{"formula": "NaS₂O₃", "sg": "C2, monoclinic", "xc": "r2SCAN+rVV10", "magnetic moment [μB per atom]": 0.00}
{"formula": "PrBi2", "sg": "Cmce", "xc": "DFT (r2SCAN)", "formation energy [eV per atom]": -0.79}
{"formula": "LiBiCl₄", "sg": "P1̄, triclinic", "xc": "r2SCAN+rVV10", "formation energy [eV per atom]": -1.51}
{"formula": "Fe₆GaSn", "sg": "Fm3̄m, cubic", "xc": "DFT (r2SCAN)", "density [g/cm³]": 8.34, "energy above competing phases [meV/atom]": 76, "cohesive energy [eV/atom]": 4.25, "states at Fermi level [per eV per atom]": 0.43}
{"formula": "K2MgH4", "sg": "I4/mmm", "xc": "hybrid DFT (HSE06)", "calculated least direct gap [eV]": 4.92, "density [g/cm³]": 1.61, "energy above competing phases [meV/atom]": -6}
{"formula": "Mg₂La", "sg": "Fd3̄m, cubic", "xc": "DFT (r2SCAN)", "phonon-limited resistivity at 300 K [μΩ cm]": 53.2}
{"formula": "AgIn5Po8", "sg": "P-4", "xc": "r2SCAN+rVV10", "calculated band gap [eV]": 0.00}
{"formula": "LiOH", "sg": "Ama2, orthorhombic", "xc": "r2SCAN+rVV10", "density [g/cm³]": 1.75, "energy above competing phases [meV/atom]": -73, "cohesive energy [eV/atom]": 3.94, "measured": "LiOH (P4/nmm): cohesive energy = 1111.1 kJ/mol (298 K); LiOH (tetragonal, P4/nmm): density = 1.46 g/cm³ (298 K)"}
{"formula": "Ba8(BrO3)Br15", "sg": "Pm", "xc": "r2SCAN+rVV10", "density [g/cm³]": 4.81, "cohesive energy [eV/atom]": 4.10}
{"formula": "Li₂CaSi", "sg": "P4/mmm, tetragonal", "case": "(110) surface, 7.5 Å film", "xc": "PW91", "calculated band gap [eV]": 0.00}
{"formula": "BaYAgTe₃", "sg": "Cmcm, orthorhombic", "xc": "hybrid DFT (HSE06)", "calculated band gap [eV]": 1.36}
{"formula": "InGaN₂", "sg": "R3m, rhombohedral", "case": "+3.6% uniaxial strain along [0001]", "xc": "DFT-PBEsol", "lowest optical phonon at the zone centre (negative if imaginary) [cm⁻¹]": 104.4}
{"formula": "UAu₂Bi₇", "sg": "P4/nmm, tetragonal", "xc": "DFT (r2SCAN)", "magnetic moment [μB per atom]": 0.00}
{"formula": "Gd3NiGe2", "sg": "Pnma", "xc": "PBE+U", "largest spin moment on one atom [μB]": 7.010}
{"formula": "U₂B₂C", "sg": "I4/mmm, tetragonal", "xc": "DFT (r2SCAN)", "largest atomic moment [μB]": 1.25, "magnetisation [T]": 0.00, "size of the spin polarisation at Fermi level [%]": 0.0, "lead of parallel spins over the best other order [meV per magnetic atom]": -47.6}
{"formula": "α-ZrNI", "sg": "Pmmn", "xc": "r2SCAN+D4", "calculated Kane energy of the transition across the least direct gap [eV]": 0.55, "calculated height of the onset of absorption above the band gap [eV]": 0.24}
{"formula": "MgZnSe₂", "sg": "P3m1, trigonal", "xc": "PET-MAD-S 1.6 (machine-learned potential)", "shear modulus (Hill average) [GPa]": 21.58, "Young's modulus (Hill average) [GPa]": 56.98, "elastic constant C11 [GPa]": 83.25, "elastic constant C12 [GPa]": 38.98, "elastic constant C13 [GPa]": 33.30, "elastic constant C33 [GPa]": 97.32}
{"formula": "BaSrTi₂O₆", "sg": "R3m, rhombohedral", "xc": "r2SCAN+rVV10", "change of the mean refractive index with pressure [10⁻³ per GPa]": 12.08, "largest stress-optic coefficient [per TPa]": 73.19, "largest acousto-optic figure of merit for longitudinal sound [10⁻¹⁵ s³/kg]": 27.21, "largest Brillouin figure n⁷p²/ρv [10⁻⁹ m² s/kg]": 1405}
{"formula": "O3-NaRhO₂", "xc": "DFT-PBEsol", "elastic constant C44 [GPa]": 57.39, "Poisson's ratio (Hill average)": 0.270, "longitudinal speed of sound in a polycrystal [km/s]": 6.038, "transverse speed of sound in a polycrystal [km/s]": 3.388, "elastic Debye temperature [K]": 509.1}
{"formula": "RuCuBe₂", "sg": "P4/mmm, tetragonal", "xc": "DFT (r2SCAN)", "density [g/cm³]": 7.52, "energy above competing phases [meV/atom]": 23, "cohesive energy [eV/atom]": 4.75, "states at Fermi level [per eV per atom]": 0.29}
{"formula": "Th₂AgSi₃", "sg": "P6̄m2, hexagonal", "xc": "DFT (r2SCAN)", "density [g/cm³]": 8.50, "energy above competing phases [meV/atom]": -10, "cohesive energy [eV/atom]": 5.42, "states at Fermi level [per eV per atom]": 0.34}
{"formula": "Na₂SrCdAs₂", "sg": "Pmc2₁, orthorhombic", "xc": "hybrid DFT (HSE06)", "calculated least direct gap [eV]": 0.72}
{"formula": "rhombohedral perovskite CsGeBr₃", "xc": "r2SCAN+rVV10, for one domain at 0 K", "size of the longitudinal piezoelectric coefficient d along c [pC/N]": 29.9}
{"formula": "K₂PdP₂", "sg": "Cmcm, orthorhombic", "xc": "r2SCAN+rVV10", "highest vibration at Γ, without the longitudinal shift [cm⁻¹]": 503, "frequency of the strongest Raman line [cm⁻¹]": 249, "scattering efficiency of the strongest Raman line above 50 cm⁻¹ [10⁻⁹ per cm and steradian]": 3071.4, "scattering efficiency of all the Raman lines above 50 cm⁻¹, longitudinal ones aside [10⁻⁹ per cm and steradian]": 8040.2, "share of the strongest Raman line in the spectrum's area [%]": 38}
{"formula": "hcp Mg", "sg": "P6₃/mmc, hexagonal", "xc": "DFT-PBE", "volume [Å³ per atom]": 23.6, "measured": "volume = 23.24 Å³/atom (diffraction)"}
{"formula": "Ni2PtO4", "sg": "Imma", "xc": "r2SCAN+U", "volume [Å³ per atom]": 11.0}
{"formula": "SrCdSn₂O₆", "sg": "R3, rhombohedral", "xc": "hybrid DFT (HSE06)", "magnetic moment [μB per atom]": 0.00}
{"formula": "Ta₃In", "sg": "Pm3̄n, cubic", "xc": "DFT (r2SCAN)", "density [g/cm³]": 14.68, "cohesive energy [eV/atom]": 6.49, "states at Fermi level [per eV per atom]": 1.60}
{"formula": "CaLaAsTe", "sg": "P3m1, trigonal", "xc": "DFT-PBE", "calculated band gap [eV]": 0.80}
{"formula": "B2 FeRh", "case": "double counting: fixed, kelvin: 600", "xc": "PBEsol+DMFT at 600 K with a fixed double counting, paramagnetic", "paramagnet's gap by DMFT [eV]": 0.0, "paramagnet's largest lasting local moment along one axis by DMFT [μB]": 2.8, "largest instantaneous local moment along one axis by DMFT [μB]": 2.98}
{"formula": "TlMg₂TaO₆", "sg": "R3, rhombohedral", "xc": "DFT (r2SCAN)", "formation energy [eV per atom]": -2.48}
{"formula": "Ti₂NbCN₂", "sg": "I4mm, tetragonal", "xc": "DFT (r2SCAN)", "density of states within about 0.2 eV of the Fermi level [states/eV per atom]": 0.316, "Drude plasma energy (mean over directions) [eV]": 6.716, "Drude plasma energy (in the basal plane) [eV]": 7.816, "Drude plasma energy (along c) [eV]": 3.623, "resistivity times mean free path, ρλ (mean over directions) [10⁻¹⁶ Ω m²]": 8.277, "resistivity times mean free path, ρλ (in the basal plane) [10⁻¹⁶ Ω m²]": 6.339}